Computed values

We ran r2SCAN on Mg<sub>3</sub>GeO<sub>5</sub> (space group P2<sub>1</sub>/m) and found that its theoretical minimum vertical gap between the valence and conduction bands is 4.33 eV. We ran r2SCAN on Ra<sub>3</sub>Co(CN)<sub>3</sub> (space group P6<sub>3</sub>/m) and found that its theoretical minimum vertical gap between the valence and conduction bands is 1.19 eV and its theoretical E<sub>g</sub> (with SOC) is 0.67 eV. When Hg<sub>3</sub>Se<sub>2</sub>F<sub>2</sub> (space group I2<sub>1</sub>3) is calculated with HSE06, the theoretical minimum vertical gap between the valence and conduction bands is 2.94 eV and the theoretical E<sub>g</sub> (with SOC) is 2.88 eV. We ran HSE06 on SnAsBr (space group I4<sub>1</sub>/a) and found that its theoretical minimum vertical gap between the valence and conduction bands is 1.61 eV. When defect chalcopyrite ZnGa2Se4 (space group I-4) is calculated with HSE06, the theoretical minimum vertical gap between the valence and conduction bands is 2.49 eV. Measurements on it find a band gap of 2.2 eV (defect chalcopyrite, 298 K, approximate). We ran HSE06 on YSi<sub>3</sub>N<sub>5</sub> (space group P2<sub>1</sub>2<sub>1</sub>2<sub>1</sub>) and found that its theoretical minimum vertical gap between the valence and conduction bands is 5.16 eV and its theoretical E<sub>g</sub> (with SOC) is 5.14 eV. When CaIn2O4 (space group Fd-3m) is calculated with HSE06, the theoretical minimum vertical gap between the valence and conduction bands is 3.56 eV and the theoretical E<sub>g</sub> (with SOC) is 3.56 eV. Experiment gives CaIn2O4 (Pnma) a band gap of 3.2 eV (powder, approximate, RuO2-loaded photocatalyst). When CaMgCdCl<sub>6</sub> (space group P-31c) is calculated with HSE06, the theoretical minimum vertical gap between the valence and conduction bands is 5.82 eV and the theoretical E<sub>g</sub> (with SOC) is 5.81 eV. We ran r2SCAN on K2AgNpO6 (space group I4/mmm) and found that its theoretical minimum vertical gap between the valence and conduction bands is 1.04 eV and its theoretical E<sub>g</sub> (with SOC) is 0.79 eV. We ran HSE06 on scheelite-type potassium periodate and found that its theoretical minimum vertical gap between the valence and conduction bands is 4.61 eV, its mass density is 3.55 g/cm³ and its signed distance to the hull of all other phases (positive above) is 95 meV atom⁻¹. Experiment gives KIO4 (I41/a) a density of 3.618 g/cm³ (tetragonal, 288 K). When Cs<sub>2</sub>PbO<sub>2</sub> (space group P-1) is calculated with HSE06, the theoretical minimum vertical gap between the valence and conduction bands is 2.70 eV, the theoretical E<sub>g</sub> (with SOC) is 2.69 eV and the theoretical minimum vertical band gap in the presence of SOC is 2.69 eV. We ran HSE06 on MoSeS (molybdenum sulfide selenide) (space group P-6m2) and found that its theoretical minimum vertical gap between the valence and conduction bands is 1.10 eV and its theoretical E<sub>g</sub> (with SOC) is 0.98 eV. In experiments on MoSeS (P3m1), the optical gap is 1.78 eV (film, 1 layer, 0 K, photoluminescence of the neutral exciton). When CaAs2O6 (space group P-31m) is calculated with HSE06, the theoretical minimum vertical gap between the valence and conduction bands is 6.16 eV, the mass density is 4.60 g/cm³ and the signed distance to the hull of all other phases (positive above) is -69 meV atom⁻¹. When Ge3N4 (space group P31c) is calculated with HSE06, the theoretical minimum vertical gap between the valence and conduction bands is 3.84 eV and the theoretical E<sub>g</sub> (with SOC) is 3.80 eV. When SrCaCdBiAs (space group Cmc2<sub>1</sub>) is calculated with HSE06, the theoretical minimum vertical gap between the valence and conduction bands is 0.76 eV, the theoretical E<sub>g</sub> (with SOC) is 0.40 eV and the theoretical minimum vertical band gap in the presence of SOC is 0.40 eV. When K<sub>2</sub>CaSi<sub>2</sub>O<sub>5</sub>(CO<sub>3</sub>) (space group P6<sub>3</sub>22) is calculated with HSE06, the theoretical minimum vertical gap between the valence and conduction bands is 5.75 eV and the theoretical E<sub>g</sub> (with SOC) is 5.75 eV. We ran HSE06 on Cs3Li2Br5 (space group Imm2) and found that its theoretical minimum vertical gap between the valence and conduction bands is 5.61 eV and its theoretical E<sub>g</sub> (with SOC) is 5.53 eV. When Ba3InGe (space group C2/m) is calculated with r2SCAN, the theoretical minimum vertical gap between the valence and conduction bands is 0.10 eV. We ran HSE06 on RbKNaCl<sub>3</sub> (space group P2<sub>1</sub>/m) and found that its theoretical minimum vertical gap between the valence and conduction bands is 6.02 eV and its theoretical E<sub>g</sub> (with SOC) is 6.01 eV. When TlAcOBr2 (space group P4/nmm) is calculated with HSE06, the theoretical minimum vertical gap between the valence and conduction bands is 2.94 eV, the theoretical E<sub>g</sub> (with SOC) is 2.73 eV and the theoretical minimum vertical band gap in the presence of SOC is 2.91 eV. When KSb4O6I (space group P6/mmm) is calculated with HSE06, the theoretical minimum vertical gap between the valence and conduction bands is 3.70 eV, the theoretical E<sub>g</sub> (with SOC) is 3.21 eV and the theoretical minimum vertical band gap in the presence of SOC is 3.57 eV. We ran HSE06 on BaLaGa<sub>3</sub>O<sub>7</sub> (space group Cmm2) and found that its theoretical minimum vertical gap between the valence and conduction bands is 5.12 eV and its theoretical E<sub>g</sub> (with SOC) is 5.10 eV. We ran HSE06 on C<sub>2</sub>H<sub>5</sub>LiS (lithium ethanethiolate) (space group P2<sub>1</sub>/c) and found that its theoretical minimum vertical gap between the valence and conduction bands is 4.65 eV and its theoretical E<sub>g</sub> (with SOC) is 4.48 eV. When Li<sub>2</sub>ScTiS<sub>4</sub> (space group P2/m) is calculated with HSE06, the theoretical minimum vertical gap between the valence and conduction bands is 1.68 eV.